Computed values

| compound | symmetry | system | theory | remark | result |
|---|---|---|---|---|---|
| C₈H₃ClN₃OS₄ | Pna2₁ | - | r2SCAN+rVV10 | - | quadrupole coupling size (Cl) 69.6 MHz; highest NQR line (Cl) 34.8 MHz |
| GeP4 | P21/c | - | r²SCAN | - | elastic constant (C11) 57.7 GPa; elastic constant (C12) 29.3 GPa; elastic constant (C13) 40.1 GPa; elastic constant (C22) 49.4 GPa; elastic constant (C23) 34.4 GPa; elastic constant (C33) 93.5 GPa |
| YCr₂MoO₆ | R3 | - | r2SCAN+U | - | electrons per atom (filled shells, O 2p) 5.0; band centre from the valence band top (filled shells, O 2p) -3.79 eV |
| Sc₂HfN₂ | R3̄m | - | r²SCAN | - | shear modulus 69.2 GPa; Young's modulus 179 GPa; Poisson ratio 0.29; density 6.95 g/cm³; hydrostatic bulk modulus 142 GPa; universal anisotropy index 3.9 |
| NaAl(PO4)F | C2/c | electrons | r2SCAN with spin–orbit coupling | - | highest power factor over relaxation time (300 K) 2.9 ×10¹⁰ W/(m K² s); highest power factor over relaxation time (600 K) 8.1 ×10¹⁰ W/(m K² s); highest power factor over relaxation time (900 K) 15 ×10¹⁰ W/(m K² s) |
| CaRh₂GaSn | P4/nmm | - | r²SCAN | - | electrons per atom (filled shells, Sn 5s) 1.4; band centre from the Fermi level (filled shells, Sn 5s) -7.99 eV; electrons per atom (filled shells, Sn 5p) 2.7; band centre from the Fermi level (filled shells, Sn 5p) -3.52 eV |
| a-GeAsTeSe (atomic ratio Ge:As:Te:Se = 21:26:43:10) | - | - | r2SCAN+rVV10 | a learned potential made the glass | mean Born charge (As) 0.52 e; mean Born charge (Ge) 2.08 e; mean Born charge (Se) -1.70 e; mean Born charge (Te) -0.90 e |
| MgCN₂ | R3̄m | - | DD-r2SCANH | - | calculated band gap 6.64 eV |
| CsCaMnCl₆(1 0 0) surface | C2 | 10.4 Å thin film | PBEsol+DMFT | - | largest lasting moment of a d shell in the paramagnet 4.062 μB; largest instantaneous moment of a d shell 4.150 μB |
| Ba2Ca(BO3)2 | C2/m | - | a hybrid's calculation of manganese's light (HSE06 ΔSCF on r2SCAN+U's structure, scaled to measurement) | - | energy of Mn²⁺'s emission 2.063 eV |
| DyPaO₄(1 1 0) surface | Fd3̄m | - | r²SCAN | - | surface energy 1.28 J/m2 |
| Ni2Cu3Al2 | C2/m | - | r2SCAN+rVV10 | - | density of states within about 0.4 eV of the Fermi level 0.390 states/eV per atom |
| Cs₂RbInF₆ | Fm3̄m | - | HSE06 | - | calculated band gap 7.55 eV |
| Ni8Ge | I4/mmm | - | PBEsol | - | electron phonon coupling lambda (carriers by spin, minority) 0.23; transport electron phonon coupling (carriers by spin, minority) 0.24 |
| Ba₂BN₂Cl | I4₁32 | - | r²SCAN | - | calculated least direct gap 3.28 eV |
| SrPtP₂O₇ | Imma | - | r²SCAN | - | electron density of states mass 6.4 m_e; effective density of conduction states at 300 K 4.1e+20 per cm³; distance to the next conduction band 0.24 eV; hole mass 0.51 m_e; hole density of states mass 5.2 m_e; effective density of valence states at 300 K 2.9e+20 per cm³ |